Al2NiS4 [#91]
functional: r²SCAN
elastic modulus c11: 184 GPa
elastic modulus c12: 40.7 GPa
elastic modulus c13: 77.4 GPa
elastic modulus c33: 149 GPa
elastic modulus c44: 71.4 GPa
elastic modulus c66: 35.9 GPa

AgNi4Ca [#216]
functional: r²SCAN
magnetization M: 0.3 μB/atom

4H-SiC, nearest-neighbor Si_C–F_C pair
functional: r²SCAN
metastable triple donor level (2+/3+) above E_v: 0.37 eV
metastable double donor level (+/2+) above E_v: -0.09 eV

C20H4F10O6 [P21/c], H vacancy, site 4e at 0.15 0.67 0.42, in the growth that favours it most
functional: r2SCAN+rVV10 with HSE06 band edges
ΔH_f (E_F = E_VBM + E_g/2): 0.70 eV

CoBi2SbO8 [#65]
functional: r2SCAN+U
closest Co–O contact distance: 2.00 Å
closest Sb–O contact distance: 2.00 Å
closest Bi–O contact distance: 2.15 Å

pyrochlore Pt2Eu2O7
functional: r²SCAN
magnitude of the Eu spin magnetic moment with spin-orbit coupling: 5.91 μ_B
total spin moment (SOC included): 11.98 μB per formula unit

Pu2Br3Cl [C2/m]
functional: r2SCAN+U
number of electrons in occupied 6d states per Pu atom: 1.1
plutonium 6d band centre (filled states only, valence band top at zero): -5.76 eV
number of electrons in occupied 5f states per Pu atom: 6.0
plutonium 5f band centre (filled states only, valence band top at zero): -0.54 eV
number of electrons in occupied 4p states per Br atom: 5.3
bromine 4p band centre (filled states only, valence band top at zero): -5.15 eV

AgRb2HCl6 [#14]
functional: HSE06
calculated smallest direct gap: 1.98 eV
calculated E_g^SOC: 1.97 eV

V2O5H [#12]
functional: r2SCAN+U
hole effective mass along the b axis: 1.2 m₀
effective hole mass along a direction 2° from the a axis: 3.9 m₀
hole effective mass at 2° from the normal to the ab plane: 34 m₀

L12-ordered Pt3Cr
functional: PBE
Cr spin moment: 2.74 μ_B
expt.: ordered moment 2.88 μB (for Cr, polarized neutron diffraction)

FeSbTe [#14]
functional: r²SCAN
rms displacement of Te along the a axis at 298 K: 0.071 Å
u_rms(Te) along b at 298 K: 0.066 Å
rms displacement of Te along c at 298 K: 0.071 Å

SrAl2S4 [Fddd], Eu on Sr's site, site 8a at 0.12 0.12 0.12
functional: r2SCAN with HSE06 band edges
donor level (0/+) above E_v: 1.15 eV
donor ionization energy (0/+): 3.66 eV

cubic FeNi3(100)/tetragonal Hf3Si2(100) stack
functional: r2SCAN+rVV10
ideal work of separation (W_sep): 4.55 J m-2
shortest distance across the interface: 2.27 Å
work function difference (FeNi3 minus Hf3Si2): 0.58 eV

Hf3TaCN3 [Pm-3m]
functional: PBEsol
remark: without LO-TO splitting
ω_max(Γ): 606 cm^-1

Sr2Ga5Ge [Cmcm]
functional: r²SCAN
mean imaginary dielectric constant ε₂ due to interband transitions at wavelengths of 800 to 2500 nm: 31

Mg3SeS2 [#71], mobile holes (h⁺)
functional: HSE06+SOC
highest power factor normalised by the relaxation time at room temperature: 14 ×10¹⁰ W/(m K² s)
highest power factor normalised by the relaxation time at 600 K: 29 ×10¹⁰ W/(m K² s)
highest power factor normalised by the relaxation time at 900 K: 52 ×10¹⁰ W/(m K² s)

Fe2CsSe3 [#63]
functional: r2SCAN+rVV10
rms displacement of Se along the a axis at 298 K: 0.132 Å
u_rms(Se) along b at 298 K: 0.145 Å
rms displacement of Se along c at 298 K: 0.113 Å

SnCdPb2Te4 [#160], -1% uniaxial strain along [0001]
functional: TPSS
calculated E_g^dir: 0.626 eV

BaAs2O6 [#193], at 300 K
functional: r²SCAN
Λ_median of heat-carrying phonons: 31 nm
median group velocity v_g of the heat carriers: 3.1 km/s
thermal-conductivity-weighted median phonon lifetime: 13 ps

C5H9N2O8Tb [#20]
functional: r2SCAN+rVV10
average Bader charge of N: -1.34 e
average Bader charge of H: 0.28 e
average Bader charge of Tb: 2.34 e
average Bader charge of C: 1.64 e
average Bader charge of O: -1.29 e

CoP4O11 [#14]
functional: r2SCAN+U
closest P–O contact distance: 1.45 Å
closest Co–O contact distance: 2.07 Å

LaCaBr4 [#15]
functional: r2SCAN+rVV10
real part ε_1 of the complex permittivity for 633 nm light: 3.2
absorptive part ε_2 of the complex permittivity for 633 nm light: 2.8

C12H10O4PbS2 [#15]
functional: r2SCAN+rVV10
ΔH_f: -0.2 eV atom⁻¹

N2H8PaF7 [#14]
functional: r2SCAN+rVV10
average Bader charge of N: -1.16 e
average Bader charge of H: 0.51 e
average Bader charge of Pa: 3.32 e
average Bader charge of F: -0.73 e

Sr2FrIO6 [#146]
functional: HSE06
calculated smallest direct gap: 4.22 eV
calculated E_g^SOC: 4.19 eV
calculated E_g^dir (with SOC): 4.24 eV

In2Pd3IrLa2 [#156]
functional: r²SCAN
Im ε_inter at ħω = 3 eV: 9.5
Im ε_inter at ħω = 5 eV: 7.3

RbIO3 [#31]
functional: rev-vdW-DF2
calculated band gap: 2.9 eV
expt.: RbIO3 (R3m): band gap 4.0 eV (powder)

Pt3VSe6Te2 [#156], +2% uniaxial strain along [11-20], other dimensions held
functional: r2SCAN+D3(BJ)
electron spin polarization in an energy window around E_F: 45.21 %
maximum spin magnetic moment on a single atom: 1.837 μ_B
energy relative to the unstrained structure: 0.854 meV per atom
uniaxial stress σ (positive in tension): 2.647 GPa

MnHfAs2O8 [#119]
functional: r2SCAN+U
m_e* (∥ ab): 0.47 m₀
electron mass parallel to the c-axis: 0.40 m₀

In3Al2N3Sb2 [R3m]
functional: r2SCAN+D3(BJ)-ATM+SOC
remark: doubtful: it includes the strain energy of another functional's geometry
ΔH_f: -0.1 eV atom⁻¹

Ga3Ru4Cr [#139], double counting: fixed, kelvin: 600
functional: PBEsol+DMFT at 600 K with a fixed double counting, paramagnetic
paramagnetic DMFT band gap: 0.0 eV
mass renormalisation factor within DMFT: 2.00
γ per formula unit (DMFT): 52.0 mJ/(mol K²)
local magnetic moment at long times in dynamical mean-field theory: 2.00 μ_B
instantaneous local moment (DFT+DMFT): 2.68 μ_B

cubic BaF2, -1% biaxial strain in the (001) plane
functional: PBE0
calculated E_g^dir: 9.809 eV
expt.: unstrained BaF2 (Fm-3m): smallest direct gap 11.0 eV (far-UV reflectance)